Simulation summary

formula & symmetry & case & method & remark & result & experimental value \\
\hline
Y2Si2O7 (yttrium disilicate) & Fd-3m, cubic & temperature: 300 & r²SCAN & - & lattice thermal conductivity in its best direction at 300 K by the Boltzmann equation in r2SCAN 7.80 W/(m K); mean lattice thermal conductivity with one isotope of each element at 300 K by the Boltzmann equation in r2SCAN 7.82 W/(m K); share of the heat-carrying phonons' scattering that is by four-phonon collisions at 300 K by the Boltzmann equation in r2SCAN 9.3 %; free path beyond which half of the heat is carried at 300 K by the Boltzmann equation in r2SCAN 37.4 nm; lattice thermal conductivity along a at 300 K by the Boltzmann equation in r2SCAN 7.80 W/(m K); lattice thermal conductivity along b at 300 K by the Boltzmann equation in r2SCAN 7.80 W/(m K) & Y2Si2O7 (C2/m): thermal conductivity 5.4 W/(m K) (295 K) \\
Rb2PbTe2 & Ibam & - & r²SCAN & - & volume 47 Å³ per atom & - \\
GdPSeS3 & P21/m & - & r2SCAN+rVV10 & - & gap slope with pressure -113 meV/GPa; computed gap slope with log volume 2.57 eV; computed least direct gap slope with log volume 0.91 eV; log moment slope with log volume 0.01; hydrostatic bulk modulus 22.7 GPa & - \\
CaSnSe2 & R-3m & - & r²SCAN & - & formation energy -1.3 eV per atom & - \\
UPt4B & P6/mmm & +1% biaxial strain in the (11-20) plane & GGA-PBEsol & - & strain normal to the (11-20) plane -0.917 % & - \\
V2MoS6 & C2/m & - & r2SCAN+rVV10 & - & quadrupole coupling size (Mo) 5.43 MHz; highest NQR line (Mo) 1.59 MHz & - \\
P4/mbm Mo3B2(100) on Pnma YScO3(001) & - & - & r2SCAN+rVV10 & - & shortest distance across 1.43 Å; interface dipole 1.58 eV & - \\
RbNpCl6 & P-31c, trigonal & - & r2SCAN+U & - & energy above hull 29 meV/atom; density 3.24 g/cm³ & - \\
WC-type tungsten mononitride & - & biaxially strained by +1% in the (10-10) plane & SevenNet-0 (machine-learned potential) & - & lowest optical phonon at the zone centre (negative if imaginary) 263.6 cm⁻¹ & - \\
Ac3NbO7 & Cmm2, orthorhombic & - & r²SCAN & - & formation energy -3.5 eV per atom & - \\
Pd5P & C2/m & - & GGA-PBEsol & without LO-TO splitting & highest zone-center phonon frequency 361 cm⁻¹ & - \\
cubic TaC(100) grown on B3 AlSb(100) & - & - & r2SCAN+rVV10 & - & shortest distance across 2.03 Å; interface dipole -1.22 eV & - \\